Simulation summary

* BaSrCa₄SeTe₅ in C2/m, 2/2 superlattice: PET-OMAD-S+D3(BJ) (machine-learned potential) shear modulus (Hill average) 25.14 GPa, Young's modulus (Hill average) 62.87 GPa, Poisson's ratio (Hill average) 0.250, longitudinal speed of sound in a polycrystal 3.923 km/s, transverse speed of sound in a polycrystal 2.264 km/s, elastic Debye temperature 238.0 K
* AgMgGaSe3 in Cm, electrons: HSE06+SOC highest power factor over relaxation time (300 K) 1.6 ×10¹⁰ W/(m K² s), highest power factor over relaxation time (600 K) 5.5 ×10¹⁰ W/(m K² s), highest power factor over relaxation time (900 K) 16 ×10¹⁰ W/(m K² s)
* Ta₅Nb₃Pt₂ in Amm2: MACE-MPA-0 (machine-learned potential) transverse speed of sound in a polycrystal 1.937 km/s, elastic Debye temperature 249.7 K
* Fe₃GaAl₂(001) surface in Pmmm: DFT (r2SCAN) surface energy 2.15 J/m2
* Li₂MgBr₄ in Cmmm, V_Li defect, under the most favorable growth conditions for the defect: r2SCAN with HSE06 band edges (remark: further charges may be stable) formation energy with Fermi level at valence band top (charge +1) 1.73 eV, formation energy with Fermi level at valence band top (charge 0) 1.43 eV, formation energy with Fermi level at valence band top (charge -1) 2.83 eV
* PaBe13 in Fm-3c: DFT (r2SCAN) states at the Fermi level per eV per atom of its element (Pa 6d) 0.40, states at the Fermi level per eV per atom of its element (Pa 5f) 2.12
* MgRh₆In₅ in Cmmm: DFT (r2SCAN) field gradient Vzz (Mg) 0.03 ×10²¹ V/m²
* PdInSb₄ in P4/mmm: DFT-LDA density of states within about 0.2 eV of the Fermi level 0.449 states/eV per atom
* Ru₅CuAl₆ in Immm: DFT (r2SCAN) unscreened plasma energy of free electrons 4.16 eV, least unscreened plasma energy over polarisations 3.20 eV, lowest plasmon 23.50 eV, sunlight absorbed by an opaque piece 44 %, daylight through a 10 nm film 33 %, width of hyperbolic range 0.00 eV
* Dion–Jacobson RbBiNb₂O₇: DFT (r2SCAN) electron density of states mass 2.5 m_e, effective density of conduction states at 300 K 9.9e+19 per cm³, distance to the next conduction band 0.00 eV, hole mass 8.2 m_e, hole density of states mass 11 m_e, effective density of valence states at 300 K 9.7e+20 per cm³
* SrAg₄Al₄ in I4/m: DFT (r2SCAN) states at the Fermi level 0.18 per eV per atom
* MnSc₃Se₆ in R3̄: DFT (r2SCAN) electron mass (in the ab plane) 1.5 m_e, electron mass (along c) 2.1 m_e
* Sr4Al6O12Te in I-43m: DFT (r2SCAN) highest phonon frequency 964 cm-1, mean phonon frequency 399 cm-1, Debye temperature of the mean phonon frequency 765 K, widest phonon gap 118 cm-1, zero point energy 74.2 meV/atom, isochoric specific heat at 298 K 0.498 J/(g K)
* cubic perovskite LaTiO₃: DFT (r2SCAN) lattice constant a 3.936 Å, density 6.394 g/cm³, mean distance to the nearest neighbour 2.131 Å, shortest distance from O to its first shell of neighbours 1.968 Å, longest distance from O to its first shell of neighbours 1.968 Å [experiment: a = 3.92 Å (diffraction)]
* Cu3O in P6322: MACE-MPA-0 (machine-learned potential) formation energy -0.19 eV/atom
* wurtzite BeTe: hybrid DFT (HSE06) calculated band gap 2.90 eV [experiment: BeTe (F-43m): band gap = 2.8 eV]
* BaPtTe in P6₃/mmc: DFT-LDA (remark: doubtful: it includes the strain energy of another functional's geometry) formation energy -1.11 eV/atom
* Ba2CaAl2As4 in C2/m, at 300 K: r2SCAN+rVV10 lattice thermal conductivity 2.8 W/(m K), isotopically pure lattice thermal conductivity 2.9 W/(m K), lattice thermal conductivity in 100 nm grains 2.0 W/(m K), lattice thermal diffusivity 2.0 mm²/s, isochoric heat capacity 1.46 MJ/(m³ K), heat capacity weighted anharmonic linewidth percent of frequency 1.4
* TaFeIr₂ in P4/mmm: DFT (r2SCAN) unscreened plasma energy of free electrons 4.30 eV, least unscreened plasma energy over polarisations 3.72 eV, lowest plasmon 15.15 eV, sunlight absorbed by an opaque piece 42 %, daylight through a 10 nm film 15 %, width of hyperbolic range 0.00 eV
* La4Ni3O8 in I4/mmm, at 2 GPa: DFT (r2SCAN) lattice constant a 3.920 Å, lattice constant c 26.09 Å, density 7.124 g/cm³, mean distance to the nearest neighbour 2.136 Å, shortest distance from Ni to its first shell of neighbours 1.960 Å, longest distance from Ni to its first shell of neighbours 1.960 Å [experiment: La4Ni3O8 (I4/mmm) at ambient pressure: a = 3.963, c = 26.037 Å (15 K, neutron powder diffraction)]
* 1T-TiTe₂: vdW-DF3-opt2 magnetic moment 0.00 μB/atom
* TiIBr in Pmn2₁: r2SCAN+U+rVV10 energy above hull 7 meV/atom, density 4.53 g/cm³, formation energy with spin-orbit coupling -1.224 eV/atom
* Cu₄Au₃Zn in Immm: DFT (r2SCAN) calculated band gap with spin-orbit coupling 0.00 eV
* Ga3NPSb in P3m1, at 4 GPa: DFT (r2SCAN) lowest optical phonon at the zone centre (negative if imaginary) 45.66 cm⁻¹
* TlSrInCl6 in P-31c: hybrid DFT (HSE06) calculated band gap 4.24 eV
* Sn3C5 in P-43m: DFT (r2SCAN) lowest optical phonon at the zone centre (negative if imaginary) 150.0 cm⁻¹
* Zn₄B₂S₆O₂₅ in P3̄: r2SCAN shifted to the HSE06 gap refractive index at 589 nm (across c) 1.65, refractive index at 589 nm (along c) 1.67
* K₂Au₂P₂Se₆ in C2/m, holes: HSE06+SOC highest power factor over relaxation time (300 K) 11 ×10¹⁰ W/(m K² s), highest power factor over relaxation time (600 K) 21 ×10¹⁰ W/(m K² s), highest power factor over relaxation time (900 K) 30 ×10¹⁰ W/(m K² s)
* TiRhCu4 in F-43m: hybrid DFT (HSE06) bulk modulus 167 GPa
* KCN in Pmmn: r2SCAN shifted to the HSE06 gap refractive index at long wavelengths 1.47, electronic permittivity 2.16, refractive index at 589 nm 1.48, birefringence at long wavelengths 0.170, birefringence at 589 nm 0.178, Abbe number 54 [experiment: KCN (cubic, Fm-3m): refractive index = 1.41 (at 589 nm)]
* Fe₂ZrAl in Pmma: DFT (r2SCAN) formation energy -0.24 eV/atom
* La₂Pd₄AgSi₃ in P4̄m2: DFT (r2SCAN) colour CIELAB (L*) 74, colour CIELAB (a*) 0.00, colour CIELAB (b*) 4, colour CIELAB (C*) 4